Formula, Symmetry, Case, Theory, Remark, Result, lab value
Pt4LaSr, #216, -, DFT-r2SCAN, -, stiffness matrix element C11 203 GPa; stiffness matrix element C12 115 GPa; stiffness matrix element C44 65.6 GPa, -
BeCo2B2, #65, -, DFT-r2SCAN, -, net magnetization 0.00 μB per atom, -
KVO2(IO3)2·H2O, #19, -, DFT-r2SCAN, -, V_zz(K) 1.08 ×10²¹ V/m²; electric field gradient asymmetry η at the potassium nucleus 0.90; abs(C_Q) for K 1.58 MHz; K NQR frequency ν_NQR (highest line) 0.890 MHz; V_zz(V) -6.80 ×10²¹ V/m²; electric field gradient asymmetry η at the vanadium nucleus 0.73, -
MgAgAs-type NiLuSb, -, -, DFT-r2SCAN, -, stiffness matrix element C11 212 GPa; stiffness matrix element C12 52.4 GPa; stiffness matrix element C44 62.1 GPa, -
FeZr6Sb2, #189, -, r2SCAN+DMFT at 600 K with a fixed double counting, -, "smaller of the magnetic-ion shares of the valence and conduction band edge states in DMFT, taken as 0 when no gap exists or a wide band sets it 0.00 %; mean persistent Fe moment (DMFT) 0.40 μ_B", -
ScNi5, F-43m, +0.8% biaxial strain in the (111) plane, MVS, -, density of states within about 0.2 eV of the Fermi energy 1.368 states/eV per atom, -
BeKPO4, #33, "Ba_K, optimal growth conditions for forming the defect", r2SCAN with HSE06 band edges, further charges may be stable, formation energy for E_F in the middle of the band gap 0.18 eV, -
Nb2TeO8, #12, -, DFT-r2SCAN, -, "number of 2p electrons per oxygen atom in filled states 4.9; oxygen 2p band centre (filled states only, valence band top at zero) -2.04 eV", -
cubic HfO2(110) on cubic SiGe(110), -, -, r2SCAN+rVV10, -, ideal work of separation 1.36 J/m2; shortest film–substrate distance 1.66 Å; potential step due to the interface dipole -1.32 eV, -
ZnTl2RbBr5, #140, -, r2SCAN+rVV10, -, energy above the convex hull 0.0 meV atom⁻¹; cohesion energy 2.87 eV per atom; density 5.61 g/cc; SOC-corrected formation energy -1.204 eV per atom, -
Ga6CuAc, #123, -, DFT-r2SCAN, -, "resistivity × MFP, worst axis 30.7 ×10⁻¹⁶ Ω m²", -
Mg3TeSe2, Cc, "Li on Mg's site, site 4a at 0.03 0.24 0.5", DD-RSH-CAM, further charges may be stable, charge-state transition level (0/−) referenced to the VBM 1.12 eV; charge-state transition level (0/−) under the CBM 2.92 eV, -
CsCl-type ZnTm, -, -, revPBE, -, polycrystalline shear modulus G 34.8 GPa; polycrystalline Young's modulus E 87.8 GPa; ν (polycrystalline) 0.262; C11 91.7 GPa; C12 46.3 GPa; C13 46.3 GPa, "shear modulus 38.1 GPa (single crystal, 300 K, Hill average of measured single-crystal elastic constants), Young's modulus 97 GPa (single crystal, 300 K, Hill average of measured single-crystal elastic constants), Poisson's ratio 0.27 (single crystal, 300 K, Hill average of measured single-crystal elastic constants), C11 103 GPa (300 K), C12 55.23 GPa (300 K)"
Li2Ga2SeTe3, C2, -, DFT-r2SCAN, -, lowest ω_opt(Γ) (< 0 if imaginary) 55.83 cm⁻¹; average electronic part of the relative permittivity 6.396; long-wavelength refractive index n_∞ averaged over polarisation directions 2.529, -
Fe6SnGe, P4/mmm, -, r2SCAN+rVV10, -, density of states within about 0.2 eV of the Fermi energy 0.392 states/eV per atom; spin polarisation of the electronic states near the Fermi level -7.31 %; maximum atom-resolved spin moment 2.770 μ_B, -
YSc2Fe9, R-3m, -, DFT-r2SCAN, -, μ_0M_s 1.25 T; spin polarization P at the Fermi energy -43 %, -